Calculations on orthorhombic Sr₄V₂O₄(Se₂O₅)(SeO₃)₄ (space group Fdd2) with PBE+D3 yield a volume per atom of 15.0 A^3/atom. Measurements on it find a volume of 14.90 Å³/atom (296 K, diffraction).
Calculations on monoclinic Ca₄Mg (space group C2/m) with r2SCAN meta-GGA yield a closest Ca–Mg contact distance of 3.44 angstrom.
With r2SCAN meta-GGA, we obtain for orthorhombic SrPdIn₄ (space group Cmcm) a root-mean-square Fermi velocity of 0.81 ×10⁶ m/s, a logarithmic average phonon frequency ω_log of 8.9 meV, a coupling-weighted RMS phonon energy of 11 meV, an electron-phonon coupling constant λ times mean square phonon energy of 48 meV², a median phonon energy weighted by α²F(ω)/ω of 8.8 meV and a ħω_max of 23 meV.
With r2SCAN meta-GGA, we obtain for ScMn4Al8 (space group I4/mmm) a bulk modulus of 99 GPa.
Calculations on HfTaAl2 (space group Cmmm) (on the lattice of TiTaAl2) with SevenNet-0 (machine-learned potential) yield a lowest zone-centre optic mode frequency (negative when imaginary) of 49.15 cm⁻¹.
With r2SCAN meta-GGA, we obtain for MgZrCoIn (space group P4/nmm) a density of electronic states g(E) within roughly 0.4 eV on either side of the Fermi level of 0.305 states/eV per atom.
With r2SCAN+rVV10, we obtain for Cmmm Nb5B6(010) on Fm-3m SrSe(100) (remark: this method failed a lab check: work of separation) a work of separation per unit area of 1.17 J m⁻².
Calculations on Mg7Ga4 (space group P-6m2) with r2SCAN meta-GGA yield a stiffness coefficient c11 of 108 GPa, a stiffness coefficient c12 of 26.2 GPa, a stiffness coefficient c13 of 31.7 GPa, a stiffness coefficient c33 of 74.6 GPa and a stiffness coefficient c44 of 26.9 GPa.
Calculations on orthorhombic LaCoCuAl₅ (space group Imm2) with r2SCAN meta-GGA yield a magnitude of CQ(Co) of 20.4 MHz, a highest-frequency Co NQR line of 4.16 MHz, a Vzz(Cu) of 1.40 ×10²¹ V/m², an EFG asymmetry (Cu) of 0.43, a magnitude of CQ(Cu) of 7.43 MHz and a highest-frequency Cu NQR line of 3.83 MHz.
With r2SCAN meta-GGA, we obtain for monoclinic Cs₄Cu₃F₁₀ (space group C2) a stiffness coefficient c11 of 52.6 GPa, a stiffness coefficient c12 of 22.4 GPa, a stiffness coefficient c13 of 25.6 GPa, a stiffness coefficient c22 of 52.7 GPa, a stiffness coefficient c23 of 20.9 GPa and a stiffness coefficient c33 of 47.0 GPa.
With optPBE-vdW, we obtain for rhombohedral CrCuSi₂Te₆ (space group R3) a density of electronic states g(E) within roughly 0.4 eV on either side of the Fermi level of 0.513 states/eV per atom, a spin polarisation near the Fermi level of 1.96 % and a largest local spin magnetic moment μ_spin of 2.904 Bohr magnetons.
With r2SCAN meta-GGA, we obtain for rhombohedral MgCdS₂ (space group R3m) an electron effective mass m* of 0.23 m_0.
With r2SCAN+U+rVV10, we obtain for double perovskite cesium sodium iron chloride a mean-field ordering temperature of 11 K, a Curie–Weiss temperature of -34 K, a total magnon bandwidth W_mag of 2.3 meV and a maximum magnon propagation speed of 1.8 km/s.
With r2SCAN+rVV10 with HSE06 band edges, we obtain for V(Se) in monoclinic Sb₂Se₃ (antimony selenide) (space group C2/m) (site 4i at 0.12 0 0.96, in the growth that favours it most) (remark: further charges may be stable) a formation energy E_f of the defect with charge +2 for a Fermi level at the top of the valence band of -0.09 eV, a formation energy E_f of the defect with charge +1 for a Fermi level at the top of the valence band of 0.50 eV and a formation energy E_f of the defect with charge 0 for a Fermi level at the top of the valence band of 0.84 eV.
Calculations on a two-dimensional crystal of orthorhombic SnTeS₄ (space group Pmn2₁) (3 layers) with rVV10 yield a cleavage energy Ecl of 0.38 J m⁻².
With r2SCAN meta-GGA, we obtain for tetragonal Ca₂Ni₃CuP₄ (space group P4̄m2) a volume per atom of 14.6 A^3/atom.